Calculated properties

When ZnNi2TeO6 (Pnnm) is calculated with r²SCAN+U, the E_hull is 58 meV/atom, the ρ_calc is 6.18 g/cc and the spin-orbit-corrected formation energy per atom is -1.297 eV atom⁻¹. We ran r2SCAN meta-GGA on KNiPu2S4 (Cmcm, No. 63) and found that its N(E_F) is 0.34 per eV per atom. When YPtGeSi (Cmcm, No. 63) is calculated with r2SCAN meta-GGA, the DOS(E_F) (with SOC) is 0.26 per eV per atom. We ran r²SCAN+rVV10, with independent particles on LuPt2CdBi2 (I-42d) and found that its k_film(248 nm) is 2.02 and its index of refraction of the film at 248 nm is 2.15. When PdPtS2 (Pmna, No. 53) is calculated with r2SCAN meta-GGA, the phonon free energy F_ph(50 K) is 45 meV/atom, the phonon free energy F_ph(100 K) is 41 meV/atom, the phonon free energy F_ph(200 K) is 26 meV/atom, the phonon free energy F_ph(298 K) is 2 meV/atom, the phonon free energy F_ph(600 K) is -113 meV/atom and the phonon free energy F_ph(1000 K) is -323 meV/atom. When the junction between Hg0.4375Zn0.5625S and ZnSe grown on GaAs(001) is calculated with HSE06 with spin–orbit coupling, the conduction band discontinuity ΔE_c (positive if higher in the second layer) is 0.898 eV, the valence band discontinuity ΔE_v (positive if higher in the first layer) is -0.294 eV, the calculated energy gap of the first layer is 1.714 eV and the calculated energy gap of the second layer is 2.318 eV. Experimentally, Cu2ZnI4 (I-42m) has a band gap of 3.1 eV (film, optical absorption). We ran DD-RSH-CAM on Cu2ZnI4 (P-42m, No. 111) and found that its calculated bandgap energy is 3.80 eV. When Zr2FeP (Amm2) is calculated with r2SCAN meta-GGA, the formation energy per atom is -0.85 eV atom⁻¹. We ran r2SCAN meta-GGA on La4Ru12Rh3As49 (R-3, No. 148) and found that its total magnetic moment per atom is 0.00 μB per atom. We ran HSE06+D3(BJ) on PbCl4 (C2/c) (at 3 GPa) (remark: without LO-TO splitting) and found that its highest Γ-point phonon frequency is 365 cm⁻¹. We ran AMSET without the carriers' screening of phonons (r²SCAN's bands fitted to HSE06's, with spin-orbit coupling) on Cd2SeS (Pna21) (temperature: 600, bands: hse06, carriers: electrons, doping: 19) and found that its μ_e (AMSET, 600 K) is 107 cm²/Vs, its AMSET electron mobility along the second-best axis at 600 K is 104 cm²/Vs, its polar optical phonon (POP) fraction of intrinsic electron scattering at 600 K is 96 %, its inverse electron lifetime due to polar phonons in the impurity-free crystal at 600 K is 99.8 per ps, its μ_e (n = 10¹⁹ cm⁻³, 600 K, AMSET) is 82 cm²/Vs and its σ (AMSET, n_e = 10¹⁹ cm⁻³, T = 600 K) is 132 S/cm. We ran r²SCAN+rVV10 on the (110) AgVP2S6 surface (P2/c, No. 13) (terminated by half a plane of S over S, Ag, P, half a plane of S and S) and found that its tensile surface stress τ averaged over in-plane directions is 0.1 N/m. We ran GGA-PBEsol on Ba2PtNi3 (R-3m, No. 166) (under uniaxial strain of -1% in the [0001] direction) and found that its density of states N(E) averaged over approximately E_F ± 0.2 eV is 0.482 states/eV per atom, its E(ε) − E(0) is 0.467 meV/atom and its uniaxial stress (+ tensile, − compressive) is -0.911 GPa. When a S-for-P substitution (SP) in TaP (tantalum phosphide) (I41md, No. 109) (1/18 substitution) is calculated with r²SCAN+rVV10 (remark: doubtful: it includes the strain energy of another functional's geometry), the ΔE_sub is -0.21 eV. When InSb3 (Amm2, No. 38) is calculated with r²SCAN+rVV10, the DOS(E_F) (with SOC) is 0.27 per eV per atom. When TiTaNb2 (F-43m) is calculated with HSE06 hybrid DFT, the bulk modulus B is 169 GPa. We ran r2SCAN meta-GGA on LiGaS2 (Pna21) and found that its average self-force constant of Li is 49 N/m, its average self-force constant of Ga is 189 N/m and its average self-force constant of S is 144 N/m. As measured, Al2SiO5 (Pnnm) has a thermal conductivity of 6.57 W/(m K) (polycrystal, 303 K, steady-state). When andalusite (Al2SiO5) (at 300 kelvin) is calculated with r2SCAN meta-GGA, the κ_L is 11 W/m-K, the lattice thermal conductivity κ_pure of isotopically pure material is 11 W/m-K, the phonon thermal conductivity for a grain size of 100 nm is 6.8 W/m-K, the phononic thermal diffusivity is 4.7 mm²/s, the isochoric heat capacity Cv is 2.38 MJ/(m³ K) and the heat-capacity-weighted anharmonic linewidth-to-frequency ratio in percent is 1.8. When BaSrOSe (Pca21) is calculated with r²SCAN+rVV10, the E_hull is 152 meV/atom, the atomization energy per atom is 5.00 eV atom⁻¹ and the ρ_calc is 4.46 g/cc. When CsC2N5 (C2/c, No. 15) is calculated with r2SCAN meta-GGA, the formation energy per atom is 0.05 eV atom⁻¹. We ran r2SCAN meta-GGA on Ca8Au2N3 (C2/m, No. 12) and found that its volume-specific absorption cross-section σ_abs/V of a small sphere in H₂O (400–700 nm) is 15 μm²/μm³ and its volume-specific absorption cross-section σ_abs/V of a small sphere in H₂O (700–1350 nm) is 21 μm²/μm³. When LiLa2NpS6 (P21/c) is calculated with r2SCAN meta-GGA, the electron effective mass in a direction tilted 14 degrees from the c axis is 3.7 mₑ, the m_e*[010] is 6.5 mₑ and the CB effective mass m_e* at 14° from the a* direction is 17 mₑ. When O vacancy in α-Bi2O3 (P21/c) (site 4e at 0.28 0.2 0.21) is calculated with DD-RSH-CAM (remark: further charges may be stable), the ε(0/+2) − E_v is 2.61 eV, the E_c − ε(0/+2) is 1.28 eV, the ε(-2/0) − E_v is 3.13 eV and the E_c − ε(-2/0) is 0.76 eV. When Th2Mn2Ge2C (C2/m, No. 12) is calculated with r2SCAN meta-GGA, the Drude plasma energy ħΩ_p is 1.51 eV, the √⟨v_F²⟩ is 2.13 ×10⁵ m/s, the figure of merit ρ_0λ is 49.2 ×10⁻¹⁶ Ω m², the min. plasma freq. is 1.33 eV, the maximum plasma energy ħω_p is 1.70 eV and the product of resistivity and electron mean free path along the most favourable axis is 39.4 ×10⁻¹⁶ Ω m². We ran r²SCAN+rVV10 with HSE06 band edges on Sr on Ag's site in Ag2Al2Te3Se (C2) and found that its ε(-1/+1) − E_v is 1.90 eV and its E_c − ε(-1/+1) is 0.17 eV. Experimentally, MnP2O6 (amorphous) has a refractive index of 1.577 (at 546.06 nm, melt-quenched glass). When MnP2O6 (C2/c) is calculated with r²SCAN+U shifted to the HSE06 gap, the refractive index at 4° from [001] at a wavelength of 589 nm is 1.62, the refractive index at 589 nm for light polarized along b is 1.65 and the RI at 589 nm (almost normal to the bc plane) is 1.66. When PdGa2Al (Cmcm, No. 63) is calculated with r2SCAN meta-GGA, the resistivity–mean free path product along the worst axis is 17.5 ×10⁻¹⁶ Ω m². When the (100) Sc5Ag4In surface (P4/mmm, No. 123) (terminated by In (out of Ag4In) over 5 Sc) is calculated with r2SCAN meta-GGA, the work function is 3.87 eV. We ran r²SCAN+U on Ra2Cu2Cm2Ti2O11 (P4/mmm) (remark: One compound that might be among its lowest competing phases, Ra10Cu15Cm5O33 (structure by analogy, space group P-1, with 63 atoms in its primitive cell), went uncalculated, so the energy above the hull may be too low) and found that its E_hull is 7 meV/atom. We ran r2SCAN meta-GGA on CaMg2Ga (Cmcm, No. 63) and found that its d_NN(Mg–Ga) is 2.82 Å and its d_NN(Ca–Ga) is 3.15 Å. When the (010) SrZrPdTe3 surface (P21/m, No. 11) (8.2 Å thin film) is calculated with DFT-LDA (remark: doubtful: it includes the strain energy of another functional's geometry), the surface energy γ is 0.72 J/m^2. We ran HSE06 hybrid DFT on TiZn2Ge (P4/mmm) (remark: without LO-TO splitting) and found that its highest Γ-point phonon frequency is 275 cm⁻¹.